Computed values

Formula  Symmetry  Method  Remark  Result  experiment
orthorhombic NbHoO3  Ima2  HSE06  4f levels left out  calculated Eg (direct) 2.23 eV  -
CsTlCoCl4  P21/m  r2SCAN+U+rVV10  -  calculated Eg (direct) 3.29 eV; calculated band gap with SOC 3.23 eV  -
K3TlIn2Br6  C2/m  r2SCAN+rVV10  -  calculated Eg (direct) 3.01 eV; calculated band gap with SOC 2.91 eV  -
monoclinic MoScSr2O6  P21/c  HSE06  -  calculated Eg (direct) 1.21 eV  -
rhombohedral double perovskite OsCrSr2O6  -  HSE06  -  calculated Eg (direct) 2.93 eV  -
monoclinic AlSr3N3  P21/c  HSE06  -  calculated Eg (direct) 3.00 eV; calculated band gap with SOC 2.84 eV  -
chalcopyrite MgSiP2  -  r2SCAN  -  calculated Eg (direct) 1.62 eV  band gap = 2.34 eV (chalcopyrite, UV-vis-NIR transmittance)
triclinic C14H9O10S2Yb  P-1  HSE06  -  calculated Eg (direct) 3.38 eV  -